First-principles data

We ran r²SCAN+rVV10 on Al₂CaBa₂As₄ (C2/m) and found that its shear modulus G is 29.1 GPa, its E-modulus is 72.6 GPa, its Poisson ratio (ν) is 0.25, its ρ is 4.62 g/cm³, its modulus of hydrostatic compression is 47.1 GPa and its universal anisotropy index A^U is 0.25.
We ran r2SCAN on Au4Al2Sn (R-3m) and found that its shear modulus G is 21.2 GPa, its E-modulus is 59.6 GPa, its Poisson ratio (ν) is 0.40, its ρ is 11.9 g/cm³, its modulus of hydrostatic compression is 103 GPa and its universal anisotropy index A^U is 0.87.
When InCuPdRh (F4̄3m) is calculated with r2SCAN, the shear modulus G is 58.8 GPa, the E-modulus is 158 GPa, the Poisson ratio (ν) is 0.35, the ρ is 10.8 g/cm³, the modulus of hydrostatic compression is 172 GPa and the universal anisotropy index A^U is 1.6.
We ran r2SCAN on Pd₃₂Fe₃₁P (I4/mmm) and found that its shear modulus G is 69 GPa and its E-modulus is 183 GPa.
We ran r2SCAN on NbSn₃OF₁₁ (P1) and found that its shear modulus G is 10 GPa and its E-modulus is 26 GPa.
We ran r²SCAN+U on Ta2VO6 (P-31m) and found that its shear modulus G is 77.4 GPa, its E-modulus is 196 GPa, its Poisson ratio (ν) is 0.27, its ρ is 7.96 g/cm³, its modulus of hydrostatic compression is 125 GPa and its universal anisotropy index A^U is 0.64.
When BiZrHfP (P6₃mc) is calculated with r2SCAN, the shear modulus G is 68.5 GPa, the E-modulus is 172 GPa, the Poisson ratio (ν) is 0.25, the ρ is 9.78 g/cm³, the modulus of hydrostatic compression is 116 GPa and the universal anisotropy index A^U is 0.60.
We ran r2SCAN on α-V₂Zn₃O₈ and found that its shear modulus G is 52.3 GPa, its E-modulus is 138 GPa, its Poisson ratio (ν) is 0.32, its ρ is 4.91 g/cm³, its modulus of hydrostatic compression is 130 GPa and its universal anisotropy index A^U is 0.34. Experimentally, it has a density of 5000 kg/m³ and a bulk modulus of 120 GPa (orthorhombic ambient phase, 300 K, high-pressure synchrotron powder XRD).
When RuSc₂Si₂ (C2/m) is calculated with r2SCAN, the shear modulus G is 75.8 GPa, the E-modulus is 190 GPa, the Poisson ratio (ν) is 0.25, the ρ is 4.79 g/cm³, the modulus of hydrostatic compression is 129 GPa and the universal anisotropy index A^U is 0.17.
When LaPd2Au3 (Imm2) is calculated with r2SCAN, the shear modulus G is 42.9 GPa, the E-modulus is 116 GPa, the Poisson ratio (ν) is 0.35, the ρ is 13.5 g/cm³, the modulus of hydrostatic compression is 129 GPa and the universal anisotropy index A^U is 0.47.
When Mg5PdZn2 (I4/mcm) is calculated with r2SCAN, the shear modulus G is 26.1 GPa, the E-modulus is 68.1 GPa, the Poisson ratio (ν) is 0.30, the ρ is 4.00 g/cm³, the modulus of hydrostatic compression is 56.8 GPa and the universal anisotropy index A^U is 0.81.
We ran r2SCAN on Ga₉Zr₂Hf (P4/mmm) and found that its shear modulus G is 36.1 GPa, its E-modulus is 97.1 GPa, its Poisson ratio (ν) is 0.35, its ρ is 8.04 g/cm³, its modulus of hydrostatic compression is 105 GPa and its universal anisotropy index A^U is 0.08.
When Cr₄MgCu₃O₁₂ (Im3̄) is calculated with r²SCAN+U, the shear modulus G is 109 GPa, the E-modulus is 282 GPa, the Poisson ratio (ν) is 0.29, the ρ is 5.47 g/cm³, the modulus of hydrostatic compression is 227 GPa and the universal anisotropy index A^U is 0.01.
When Ti₂ScO₅ (Cc) is calculated with r²SCAN+U, the shear modulus G is 86.1 GPa, the E-modulus is 224 GPa, the Poisson ratio (ν) is 0.30, the ρ is 4.07 g/cm³, the modulus of hydrostatic compression is 186 GPa and the universal anisotropy index A^U is 0.25.
When TiLa₂BaO₆ (Pc) is calculated with r2SCAN, the shear modulus G is 50 GPa and the E-modulus is 133 GPa.
We ran r²SCAN+rVV10 on Cd(H₂PO₃)₂·H₂O (P1̄) and found that its shear modulus G is 16.8 GPa, its E-modulus is 43.8 GPa, its Poisson ratio (ν) is 0.30, its ρ is 3.00 g/cm³, its modulus of hydrostatic compression is 33.0 GPa and its universal anisotropy index A^U is 2.1.
We ran r²SCAN+U on Pt₂Mn₂O₇ (Fd3̄m) and found that its shear modulus G is 91.4 GPa, its E-modulus is 235 GPa, its Poisson ratio (ν) is 0.29, its ρ is 8.64 g/cm³, its modulus of hydrostatic compression is 184 GPa and its universal anisotropy index A^U is 0.24.
We ran r2SCAN on FeCrAs₄ (P2/m) and found that its shear modulus G is 83.1 GPa, its E-modulus is 198 GPa, its Poisson ratio (ν) is 0.19, its ρ is 6.86 g/cm³, its modulus of hydrostatic compression is 105 GPa and its universal anisotropy index A^U is 0.57.
When Ga₂MgSc₂ (P4/mbm) is calculated with r2SCAN, the shear modulus G is 46.3 GPa, the E-modulus is 115 GPa, the Poisson ratio (ν) is 0.25, the ρ is 4.24 g/cm³, the modulus of hydrostatic compression is 75.3 GPa and the universal anisotropy index A^U is 2.9.
We ran r2SCAN on V2Mn2Fe2GeSi (P-4m2) and found that its shear modulus G is 159 GPa, its E-modulus is 399 GPa, its Poisson ratio (ν) is 0.25, its ρ is 7.90 g/cm³, its modulus of hydrostatic compression is 267 GPa and its universal anisotropy index A^U is 0.00.
When SnTiGeO₆ (P3̄1c) is calculated with r2SCAN, the shear modulus G is 115 GPa, the E-modulus is 296 GPa, the Poisson ratio (ν) is 0.28, the ρ is 5.91 g/cm³, the modulus of hydrostatic compression is 222 GPa and the universal anisotropy index A^U is 0.13.
When HfSi (Cmcm) (spin-unpolarized) is calculated with r2SCAN, the shear modulus G is 102 GPa and the E-modulus is 253 GPa.
When VHfCAs (P6₃mc) is calculated with r2SCAN, the shear modulus G is 129 GPa, the E-modulus is 316 GPa, the Poisson ratio (ν) is 0.23, the ρ is 9.58 g/cm³, the modulus of hydrostatic compression is 191 GPa and the universal anisotropy index A^U is 0.26.
When CaTeF₆ (Fm3̄m) is calculated with r2SCAN, the shear modulus G is 21.4 GPa, the E-modulus is 57.0 GPa, the Poisson ratio (ν) is 0.33, the ρ is 2.88 g/cm³, the modulus of hydrostatic compression is 56.8 GPa and the universal anisotropy index A^U is 9.2.